Compound & Symmetry & Case & Method & Remark & Result & experiment \\
\hline
Pt$_{2}$YGe$_{2}$ & P4/nmm, #129 & - & r2SCAN & - & colour CIELAB (L*) 74; colour CIELAB (a*) 9; colour CIELAB (b*) 8; colour CIELAB (C*) 12 & - \\
RuCr$_{3}$Ta$_{2}$ & R$\bar{3}$m, #166 & - & r2SCAN & - & lattice constant a 4.832 Å; lattice constant c 12.49 Å; density 12.21 g/cm³; mean distance to the nearest neighbour 2.573 Å & - \\
AlCrRh$_{2}$ & Fm$\bar{3}$m, #225 & - & r2SCAN & - & largest spin moment within a sphere 2.91 μB & - \\
Yb$_{2}$C$_{3}$N$_{6}$ & R$\bar{3}$c, #167 & - & r2SCAN & - & energy above hull 0.0 meV/atom; cohesive energy 5.80 eV/atom; density 4.56 g/cm³; formation energy with spin-orbit coupling -0.763 eV/atom & - \\
CuPtTiMg & F$\bar{4}$3m, #216 & - & r2SCAN & - & mean Bader basin volume (Mg) 5.2 Å³; mean Bader basin volume (Ti) 10.2 Å³; mean Bader basin volume (Pt) 27.7 Å³; mean Bader basin volume (Cu) 17.0 Å³ & - \\
P63/mmc Zr(10-10) on Fm-3m ScS(100) & - & - & r2SCAN+rVV10 & - & work of separation 2.02 J/m²; shortest distance across 2.52 Å; contact potential 1.03 eV & - \\
CoY$_{3}$La$_{2}$ & P$\bar{1}$, #2 & - & r2SCAN & - & volume 30.8 Å³/atom & - \\
La2Pt2O7 & Fd-3m & - & r2SCAN & - & highest polar longitudinal frequency 614 cm-1 & - \\
NiGe(001)/FeAs$_{2}$(010) stack & - & - & r2SCAN+rVV10 with HSE06 band edges & this method failed a lab check: a barrier's change between two metals on one substrate & electron barrier 0.487 eV; hole barrier 0.837 eV & - \\
SrAu2F8 & Pnnm & - & r2SCAN shifted to the HSE06 gap & - & refractive index at long wavelengths 1.60; electronic permittivity 2.55; refractive index at 589 nm 1.62; birefringence at long wavelengths 0.225; birefringence at 589 nm 0.243; Abbe number 44 & - \\
1T-CrTe$_{2}$ & P$\bar{3}$m1, #164 & - & r2SCAN+rVV10 & - & barrier to sliding 5.05 meV/Å²; barrier to sliding, at the harder gap if there are two 5.05 meV/Å² & - \\
Ama2 Sr2SnS4(100) on P63mc CdSe(10-10) & - & - & r2SCAN+rVV10 with HSE06 band edges & - & valence offset (film less substrate) -0.39 eV; conduction offset (film less substrate) 1.74 eV & - \\
Pnma LaGaO3(001) on Pm-3m Na3OCl(110) & - & - & r2SCAN+rVV10 with HSE06 band edges & - & valence offset (film less substrate) -2.32 eV; conduction offset (film less substrate) -0.482 eV & - \\
CaPdGa2Ge & I4mm & - & SevenNet-0 (machine-learned potential) & - & lowest optical phonon at the zone centre (negative if imaginary) 49.09 cm⁻¹ & - \\
Al$_{7}$GaN$_{8}$ & Cm, #8 & holes in the valence band & HSE06 with spin–orbit coupling & - & Seebeck coefficient at 900 K (doping 1e+18 per cm³) 751 μV/K; Seebeck coefficient at 900 K (doping 1e+19 per cm³) 553 μV/K; Seebeck coefficient at 900 K (doping 1e+20 per cm³) 359 μV/K; Seebeck coefficient at 900 K (doping 1e+21 per cm³) 193 μV/K & - \\
Ru$_{2}$B$_{3}$ & P6$_{3}$/mmc, #194 & +1% biaxial strain in the (11-20) plane & PBEsol & - & volume 9.3 Å³/atom & unstrained Ru2B3 (P63/mmc): volume = 9.36 Å³/atom (diffraction) \\